Computed values

Task: estimate the GGA-PBEsol result for Nb4WC2N3 (P-6m2).
Answer: volume 10.7 Å3/atom

When AgFeO2 (R-3m) is measured, the volume is 12.39 Å³/atom (diffraction).
Q: What does r2SCAN+U give for 2H-AgFeO2 (P63/mmc)?
A: The volume is 12.5 Å3/atom.

Q: What does r2SCAN+rVV10 give for B₂F₆Te (#5)?
A: The volume is 15.4 Å3/atom.

Q: What does r²SCAN give for Pt₂YZr (#11)?
A: The volume is 20.6 Å3/atom.

Task: estimate the r2SCAN+rVV10 result for MoNb₂Ru₉ (#164).
Answer: volume 14.2 Å3/atom

Q: What does r2SCAN+rVV10 give for C₇H₆ClNO₃S (#14)?
A: The volume is 11.0 Å3/atom.

Q: What does r²SCAN give for AuGe₂ (#58)?
A: The volume is 19.9 Å3/atom.

Task: estimate the r²SCAN result for Dy2NpN4 (Pbam).
Answer: volume 13.9 Å3/atom

Q: What does r²SCAN give for NbW₃ (#225)?
A: The volume is 16.3 Å3/atom.

Task: estimate the r2SCAN+U result for FeNi₂O₆Os (#146).
Answer: volume 10.2 Å3/atom

Task: estimate the SevenNet-l3i5 (machine-learned potential) result for Cs₂F₅KOZr (#107).
Answer: volume 21.3 Å3/atom

Task: estimate the PET-MAD-S 1.6 (machine-learned potential) result for ordered Hg₀.₄Mg₀.₆S₀.₂Se₀.₈ (#160) (+1.6% axial strain in the [0001] direction).
Answer: volume 27.2 Å3/atom

Task: estimate the SevenNet-0 (machine-learned potential) result for Ba₂Br₂MgS₂ (#139) (+1.2% biaxial strain parallel to (001)).
Answer: volume 31.1 Å3/atom

In experiments on InP (F-43m), the volume is 25.27 Å³/atom (diffraction).
Q: What does r2SCANh give for indium(III) phosphide?
A: The volume is 25.5 Å3/atom.

Task: estimate the r2SCAN+rVV10 result for PdRuZr₄ (#123).
Answer: volume 19.3 Å3/atom

Q: What does r2SCAN+rVV10 give for Rb4SSe (R-3m)?
A: The volume is 40.2 Å3/atom.

Task: estimate the r²SCAN result for Nb₆Ta₂Zr (#12).
Answer: volume 18.5 Å3/atom

Task: estimate the SevenNet-l3i5 (machine-learned potential) result for Cu₂DySi₂ (#139) (-1% axial strain in the [001] direction).
Answer: volume 15.7 Å3/atom

In experiments on LuPd (Pm-3m), the volume is 19.91 Å³/atom (diffraction).
Q: What does HSE give for B2 LuPd?
A: The volume is 20.4 Å3/atom.

Q: What does r2SCAN+rVV10 give for BiCa₃P (#11)?
A: The volume is 31.6 Å3/atom.

As measured, CuF7HfK (Cmcm) has a volume of 13.37 Å³/atom (diffraction).
Task: estimate the r²SCAN result for CuF₇HfK (#63).
Answer: volume 13.2 Å3/atom

Q: What does revTPSS give for Pd₂SbSr (#166)?
A: The volume is 23.4 Å3/atom.

Q: What does r²SCAN give for Ca₂In₈Zn (#123)?
A: The volume is 25.2 Å3/atom.

Task: estimate the SevenNet-l3i5 (machine-learned potential) result for Ta4Nb2C3 (P31m).
Answer: volume 14.1 Å3/atom

Q: What does TM give for BaBiO₆Pt (#149)?
A: The volume is 16.5 Å3/atom.

Task: estimate the HISS result for Ga₄LuNi₂Sc (#38).
Answer: volume 15.7 Å3/atom

Q: What does r²SCAN give for FeGa₈Y₂ (#123)?
A: The volume is 18.0 Å3/atom.

Q: What does HSE give for ordered In₀.₂₅Ga₀.₇₅P (#25)?
A: The volume is 21.6 Å3/atom.

Task: estimate the r²SCAN result for LaPtSb (P3m1).
Answer: volume 25.6 Å3/atom

Experimentally, unstrained CdS (F-43m) has a volume of 24.81 Å³/atom (diffraction).
Q: What does r²SCAN give for cadmium sulphide (#136) (-1.2% axial strain in the [110] direction)?
A: The volume is 26.5 Å3/atom.

Q: What does r²SCAN give for CoNb₄Ta₄ (#139)?
A: The volume is 17.2 Å3/atom.

Task: estimate the r²SCAN result for La₄O₁₉Pt₆ (#164).
Answer: volume 13.9 Å3/atom